orthorhombic HgZnCd2Te4 [Pmm2] / HSE06 hybrid DFT / computed bandgap energy 1.13 eV
trigonal AlGa2PAs2 [P3m1] / DFT (PBEsol) / elastic modulus C13 37.32 GPa / elastic modulus C33 151.4 GPa / elastic modulus C44 39.08 GPa / Poisson's ratio (Hill) 0.255 / empirically estimated Vickers hardness 6.722 GPa / longitudinal wave velocity of the polycrystalline aggregate 5.550 km/s
Rb2HgO2 [I4/mmm] / r2SCAN meta-GGA / maximum phonon frequency 689 cm⁻¹ / frequency of the highest longitudinal optical (LO) mode at the Γ point 689 cm⁻¹ / mean phonon frequency 182 cm⁻¹ / Θ_D from the first moment of the phonon DOS 348 K / largest phonon band gap 322 cm⁻¹ / zero-point energy 33.8 meV per atom
orthorhombic AlAs [Cmcm] / HSE06 hybrid DFT / computed bandgap energy 0.00 eV [measured: AlAs (cubic, F-43m): band gap = 2.16 eV (indirect)]
trigonal MoTaSe2Te2 [P3m1], -0.8% biaxial strain parallel to (0001) / r²SCAN+rVV10 / wavenumber of the lowest-lying optical phonon at the Brillouin zone centre (negative if imaginary) 20.29 cm⁻¹
Na2CdSi2S6 [Cc] / r2SCAN meta-GGA / cadmium 4d occupation number per atom 10 / cadmium 4d band centre (filled states only, valence band top at zero) -7.40 eV / silicon 3p occupation number per atom 2.2 / sulfur 3p occupation number per atom 4.8 / sulfur 3p band centre (filled states only, valence band top at zero) -2.00 eV
rhombohedral PtPd8CaSr2 [R-3m] / r2SCAN meta-GGA / cell volume per atom 19.0 A^3/atom
rhombohedral Sn4PtRh2 [R-3m] / r2SCAN meta-GGA / shortest Rh–Sn distance 2.63 Å / shortest Pt–Sn distance 2.76 Å
WMnNi14 [P4/mmm] / r2SCAN meta-GGA / computed bandgap energy 0.00 eV
orthorhombic AlPt2 [Pmma], -1.5% biaxial strain parallel to (001) / TASK / computed bandgap energy 0.00 eV
trigonal Fe2N [P-3m1] / SCAN / density of states within about 0.2 eV of the Fermi energy 0.691 states/eV per atom / mean Fermi velocity ⟨v_F⟩ 3.486 10⁵ m/s / spin polarization near the Fermi level -18.86 % / highest spin magnetic moment among all atomic sites 2.334 Bohr magnetons [measured: Fe2N (Pbcn): ordered moment = 0.06 μB (for Fe, average moment per Fe)]
tetragonal Pd6MgAs [P4/mmm] / r2SCAN meta-GGA / average interband dielectric loss factor ε″ over the 800–2500 nm band 41
tetragonal FeCs3Br5 [I4/mcm] / r²SCAN+U+rVV10 and HSE06 / wavenumber of the most intense infrared band 224 cm⁻¹ / absolute infrared intensity of the most intense band 229 km/mol / IR intensity summed over all modes 580 km/mol / highest polar LO phonon frequency 259 cm⁻¹
hexagonal MoGe2 [P6_222] / r2SCAN meta-GGA / ratio of absorption cross-section to particle volume for a small sphere suspended in water at wavelengths of 400 to 700 nm 7.1 μm²/μm³ / ratio of absorption cross-section to particle volume for a small sphere suspended in water at wavelengths of 700 to 1350 nm 2.0 μm²/μm³
orthorhombic Na3K2SiP3 [Pnma], (100) surface, terminated by K over Na / r²SCAN+rVV10 / change in distance of the outermost K atoms from the slab midplane on relaxation -0.37 Å
triclinic NbAg2KBr8 [P-1] / HSE06 hybrid DFT / computed bandgap energy 0.94 eV
monoclinic AuAg3Ba4 [Pm] / r2SCAN meta-GGA / Ba 5d PDOS at E_F (states/eV/Ba atom) 0.84 / Ag 4d PDOS at E_F (states/eV/Ag atom) 0.024 / Au 5d PDOS at E_F (states/eV/Au atom) 0.038
tetragonal Ga4CuCo3 [P4/mmm] / r2SCAN meta-GGA / cell volume per atom 12.0 A^3/atom
epitaxial HfO2 on Si(001), with 2 added O atoms / r²SCAN with HSE06 band edges (remark: this method failed its lab check) / VBM of Si relative to HfO2 3.66 eV / IPE threshold 1.83 eV
triclinic C10H14MnN8O2 [P-1] / r²SCAN+rVV10 / mean-field critical temperature 7.8 K / Curie–Weiss temperature -8.0 K / width of the magnon spectrum 0.81 meV / maximum magnon velocity 0.91 km/s / magnon velocity (minimum) 0.05 km/s
tetragonal La2CaSb2 [P4/mbm] / r²SCAN+rVV10 / average Bader charge of La 1.32 e / average Bader charge of Sb -1.77 e
monoclinic TaSe3 [P2_1/m], 600 K / r²SCAN+rVV10 / median heat-carrier MFP 28 nm / thermal-conductivity-weighted median phonon group velocity 1.8 km/s / median lifetime of the phonons responsible for heat conduction 15 ps
monoclinic SnCu2Se2S [Cc], temperature: 300 / Boltzmann equation in r²SCAN (remark: without scattering by electrons) / orientation-averaged phonon thermal conductivity at room temperature from r²SCAN Boltzmann transport calculations 3.74 W/m-K / lowest directional κ_L at room temperature (r2SCAN, phonon BTE) 3.46 W/m-K / lattice thermal conductivity anisotropy ratio κ_max/κ_min at room temperature (BTE, r2SCAN) 1.15
rhombohedral Hf3LaAs4 [R-3m] / r²SCAN+rVV10 / magnetic moment 0.00 μB per atom
orthorhombic BiIn3Mg3 [Cmmm], (010) surface / r²SCAN+rVV10 / workfunction 3.95 eV
rhombohedral Be4Si3BC3N [R3m], hydrogen in an interstitial position (H_i) / the study of a defect in DD-RSH-CAM (with r²SCAN's lattice and size correction) / donor ionisation energy E_C − E_D calculated with DD-RSH-CAM 1.00 eV / defect acceptor ionization energy E_A − E_V from DD-RSH-CAM 0.45 eV / DD-RSH-CAM depth of the defect's deepest level from the nearer band edge 0.45 eV
triclinic C4H8N10O8 [P-1], +1.6% biaxial strain parallel to (010) / rev-vdW-DF2 / computed min. direct gap 2.712 eV
zinc blende InSb [F-43m], indium vacancy (V_In), under the most favorable growth conditions for the defect / r²SCAN+rVV10 with HSE06 band edges (remark: further charges may be stable) / defect formation energy of the +1 charge state for E_F at the valence band edge 1.80 eV / defect formation energy of the -3 charge state for E_F at the valence band edge 3.07 eV
vacancy-ordered double perovskite Cs2TeI6 / BLYP / formation energy from the elements -0.83 eV/atom
triclinic AsTeS2 [P1] / r²SCAN+D3(BJ) / formation energy from the elements -0.10 eV/atom
monoclinic GeTe2O6 [C2/c] / r2SCAN meta-GGA / E_hull 106 meV per atom / E_coh 4.05 eV/atom / D_calc 3.70 g/cm^3 / DFT+SOC formation energy -1.205 eV/atom
triclinic InSe3 [P1], sulfur-for-selenium substitution (S_Se), Wyck. 1a, frac. coords. 0.56 0.9 0.86 / r²SCAN+rVV10 with HSE06 band edges (remark: further charges may be stable) / (+1/0) charge transition level above the VBM 0.08 eV / donor ionization energy (+1/0) 1.32 eV / (0/−2) charge transition level above the VBM 1.39 eV / (0/−2) charge transition level below the CBM 0.01 eV